triclinic C$_8$H$_{10}$FeO$_4$ [No. 2]
functional: r²SCAN+rVV10
elastic shear modulus: 10.2 GPa
elastic modulus: 25.7 GPa
Poisson ratio: 0.26
ρ$_{calc}$: 1.82 g cm⁻³
inverse volume compressibility: 15.2 GPa
universal anisotropy index A^U: 2.4

orthorhombic LaIrAl$_2$ [No. 63]
functional: DFT (r2SCAN)
elastic shear modulus: 35.1 GPa
elastic modulus: 92.6 GPa
Poisson ratio: 0.32
ρ$_{calc}$: 7.63 g cm⁻³
inverse volume compressibility: 80.3 GPa
universal anisotropy index A^U: 1.9

Zn3(AsO4)2 [C2/c]
functional: DFT (r2SCAN)
elastic shear modulus: 17.3 GPa
elastic modulus: 41.7 GPa
Poisson ratio: 0.21
ρ$_{calc}$: 4.52 g cm⁻³
inverse volume compressibility: 10.2 GPa
universal anisotropy index A^U: 8.8
measured: Zn3(AsO4)2 (phase not stated): density = 4.913 g/cm³ (288 K)

CaPt7Sb2P2 [I4/mmm]
functional: DFT (r2SCAN)
elastic shear modulus: 50.3 GPa
elastic modulus: 135 GPa
Poisson ratio: 0.34
ρ$_{calc}$: 12.5 g cm⁻³
inverse volume compressibility: 143 GPa
universal anisotropy index A^U: 1.1

cubic Ba$_3$Zn$_5$In$_2$O$_{11}$ [No. 216]
functional: DFT (r2SCAN)
elastic shear modulus: 47.2 GPa
elastic modulus: 124 GPa
Poisson ratio: 0.32
ρ$_{calc}$: 6.38 g cm⁻³
inverse volume compressibility: 113 GPa
universal anisotropy index A^U: 0.41

InSn3Te4 [P4/mmm]
functional: r²SCAN+rVV10
elastic shear modulus: 24.6 GPa
elastic modulus: 62.8 GPa
Poisson ratio: 0.27
ρ$_{calc}$: 6.52 g cm⁻³
inverse volume compressibility: 46.5 GPa
universal anisotropy index A^U: 2.8

hexagonal Mg$_4$IrPtSn$_2$ [No. 187]
functional: DFT (r2SCAN)
elastic shear modulus: 49.3 GPa
elastic modulus: 127 GPa
Poisson ratio: 0.29
ρ$_{calc}$: 7.75 g cm⁻³
inverse volume compressibility: 95.6 GPa
universal anisotropy index A^U: 0.61

triclinic MgAl$_2$Te$_3$Se [No. 1]
functional: r²SCAN+rVV10
elastic shear modulus: 17.9 GPa
elastic modulus: 45.5 GPa
Poisson ratio: 0.27
ρ$_{calc}$: 4.21 g cm⁻³
inverse volume compressibility: 33.2 GPa
universal anisotropy index A^U: 1.3

cubic Pd$_{20}$Hg$_3$P$_6$ [No. 225]
functional: DFT (r2SCAN)
elastic shear modulus: 34 GPa
elastic modulus: 96 GPa

monoclinic Y$_5$Zn [No. 12]
functional: DFT (r2SCAN)
elastic shear modulus: 27.8 GPa
elastic modulus: 68.5 GPa
Poisson ratio: 0.23
ρ$_{calc}$: 4.70 g cm⁻³
inverse volume compressibility: 42.5 GPa
universal anisotropy index A^U: 0.35

hexagonal barium hexagallate [No. 186]
functional: DFT (r2SCAN)
elastic shear modulus: 87 GPa
elastic modulus: 226 GPa

monoclinic KC$_3$O$_4$N$_5$ [No. 14]
functional: DFT (r2SCAN)
elastic shear modulus: 6.1 GPa
elastic modulus: 15.9 GPa
Poisson ratio: 0.31
ρ$_{calc}$: 2.06 g cm⁻³
inverse volume compressibility: 11.1 GPa
universal anisotropy index A^U: 1.9

orthorhombic NiPt$_3$ [No. 47]
functional: DFT (r2SCAN)
elastic shear modulus: 73.2 GPa
elastic modulus: 200 GPa
Poisson ratio: 0.37
ρ$_{calc}$: 18.6 g cm⁻³
inverse volume compressibility: 250 GPa
universal anisotropy index A^U: 1.7

monoclinic Hf$_5$C$_4$O [No. 12]
functional: DFT (r2SCAN)
elastic shear modulus: 184 GPa
elastic modulus: 440 GPa

tetragonal SrY$_2$In$_2$ [No. 127]
functional: DFT (r2SCAN)
elastic shear modulus: 27.8 GPa
elastic modulus: 69.5 GPa
Poisson ratio: 0.25
ρ$_{calc}$: 5.31 g cm⁻³
inverse volume compressibility: 46.5 GPa
universal anisotropy index A^U: 0.74

trigonal ferric oxide [No. 163]
functional: r²SCAN+U
elastic shear modulus: 84 GPa
elastic modulus: 217 GPa
measured: Fe2O3 (R-3c): Young's modulus = 228 GPa (298 K); Fe2O3 (trigonal, R-3c): shear modulus = 93 GPa (polycrystal, 293 K)